Calculated properties

Task: estimate the PBE+D3(BJ) result for rock-salt BaTe (+2% biaxial strain in the (110) plane).
Answer: theoretical minimum vertical band gap 1.886 eV

Task: estimate the Boltzmann equation in PET-MAD, on a structure that the potential relaxed and DFT didn't result for the potassium aluminum selenide KAlSe2 [I4/mcm, tetragonal] (temperature: 300).
Answer: orientationally averaged κ_ph at room temperature from the BTE with MLIP force constants 2.59 W m⁻¹ K⁻¹, largest eigenvalue of the κ_l tensor at room temperature (MLIP + BTE) 5.33 W m⁻¹ K⁻¹, MLIP-BTE phonon thermal conductivity at room temperature, minimised over all directions 1.22 W m⁻¹ K⁻¹, MLIP-based Boltzmann-transport lattice thermal conductivity anisotropy (highest/lowest direction) at room temperature 4.36, isotopically pure mean κ_L at room temperature (MLIP, BTE) 2.63 W m⁻¹ K⁻¹ and mean relative phonon linewidth at room temperature (BTE, machine-learning potential) 2.1 %

Q: What does r²SCAN, of the electrons alone, at long wavelengths give for Bi2Hg3Se2Cl8 [C2/m, monoclinic]?
A: The refractive index is 2.177 and the birefringence is 0.194.

Q: What does GGA-PBEsol give for the Sc-Ni-Ir compound ScNiIr6 [Fm-3m, cubic]?
A: The E_form is -0.22 eV atom⁻¹.

Task: estimate the isotropic Eliashberg theory in r²SCAN result for Y3Sc6Tl2PbC3 [P4/mmm].
Answer: T_c obtained from the isotropic Eliashberg equations with the r²SCAN functional 0.0 K

Q: What does r2SCAN meta-GGA give for the Li-Mg-Ir-Sn compound LiMgIrSn [F-43m, cubic]?
A: The crystallographic density D_x is 8.78 g cm⁻³, the energy relative to the most stable decomposition products is -47 meV atom⁻¹, the cohesive energy is 3.91 eV atom⁻¹ and the DOS at E_F is 0.40 per eV per atom.

Q: What does GGA-PBEsol give for TiHfCAs [P3m1, trigonal]?
A: The lowest ω_opt(Γ) (< 0 if imaginary) is 121.5 cm⁻¹.

Task: estimate the DFT-LDA result for ordered Sc0.5In0.5N [P4/mmm, tetragonal].
Answer: compression modulus 208 GPa

Q: What does HSE06 hybrid DFT give for ordered Sr0.5Ca0.5O [R-3m, rhombohedral]?
A: The cell volume per atom is 15.4 Å3/atom.

Q: What does HSE06 hybrid DFT give for B2AsN [I-42d, tetragonal]?
A: The theoretical minimum direct energy gap is 3.03 eV.

Task: estimate the GGA-PBEsol result for tetragonal MgH2 (at 7.5 GPa).
Answer: lattice parameter a 4.258 Å, lattice parameter c 2.940 Å, crystallographic density D_x 1.640 g cm⁻³, mean nearest-neighbour distance 1.837 Å, shortest center-to-vertex distance in the Mg coordination polyhedron 1.837 Å and longest Mg–X distance (X = first-shell neighbor) 1.881 Å
Measurements on MgH2 (tetragonal, P42/mnm) at ambient pressure find a = 4.517, c = 3.02 Å and a density of 1.45 g/cm³ (298 K).

Task: estimate the r2SCAN meta-GGA result for BaScO2(OH) [Pmc2_1, orthorhombic].
Answer: total magnetic moment per atom 0.00 μ_B/atom

Task: estimate the r²SCAN+rVV10 result for wurtzite CuI [P6_3mc, hexagonal].
Answer: total magnetic moment per atom 0.00 μ_B/atom

Task: estimate the r²SCAN+U result for CrF2 [C2/c].
Answer: E_form -2.63 eV atom⁻¹
In experiments on CrF2 (P21/c), the formation enthalpy is -181 kcal/mol (single crystal, 298 K).

Task: estimate the r2SCAN meta-GGA result for the Mg-Ag-Cd-Al compound Mg3Ag12Cd3Al2 [R-3m, rhombohedral].
Answer: width of the photon-energy range with indefinite permittivity 0.00 eV, C* (CIE L*C*h) 10, L* 79, a* (CIE 1976 L*a*b*) 9, b* (yellowness/blueness) -5 and plasma energy (minimum over polarisation directions) 6.51 eV

Task: estimate the GGA-PBE result for α-V3S.
Answer: crystallographic density D_x 6.06 g cm⁻³, energy relative to the most stable decomposition products -24 meV atom⁻¹, cohesive energy 5.36 eV atom⁻¹ and DOS at E_F 0.83 per eV per atom

Task: estimate the r²SCAN+U result for the manganese vanadium oxide MnVO3 [Cmcm, orthorhombic].
Answer: highest magnetic moment on any atom 4.01 μB, net magnetization 0.94 T and FM stabilisation energy against the most favourable competing order 4 meV per magnetic atom

Q: What does GGA-PBEsol give for Hf2InC MAX phase [P63/mmc]?
A: The intrinsic resistivity at 300 K is 12.3 micro-ohm cm.
Experiment gives it a resistivity of 55 μΩ cm (211 MAX phase, 300 K).

Task: estimate the r2SCAN meta-GGA result for the palladium mercury germanide Pd2HgGe [Cmcm, orthorhombic].
Answer: crystallographic density D_x 11.99 g cm⁻³, energy relative to the most stable decomposition products 112 meV atom⁻¹, cohesive energy 3.41 eV atom⁻¹ and DOS at E_F 0.26 per eV per atom

Task: estimate the HSE06 hybrid DFT result for inverse spinel MgIn2S4 [Imma, orthorhombic].
Answer: cell volume per atom 22.1 Å3/atom
When MgIn2S4 (Fd-3m) is measured, the volume is 21.80 Å³/atom (diffraction).

Q: What does r2SCAN meta-GGA give for U9B2N9 [Cmmm]?
A: The crystallographic density D_x is 13.64 g cm⁻³, the energy relative to the most stable decomposition products is 13 meV atom⁻¹, the cohesive energy is 6.65 eV atom⁻¹ and the DOS at E_F is 0.58 per eV per atom.

Task: estimate the CHGNet 0.3.0 (machine-learned potential) result for ordered Zr0.5Ti0.5Si2 [Amm2, orthorhombic] (at 12 GPa).
Answer: cell volume per atom 14.3 Å3/atom

Task: estimate the r2SCAN meta-GGA result for the cesium thallium barium telluride CsTlBaTe3 [Cmcm, orthorhombic].
Answer: cell volume per atom 46.1 Å3/atom

Task: estimate the HSE06 hybrid DFT result for the sodium silver mercury oxide NaAgHgO2 [Cc, monoclinic].
Answer: theoretical electronic band gap 1.39 eV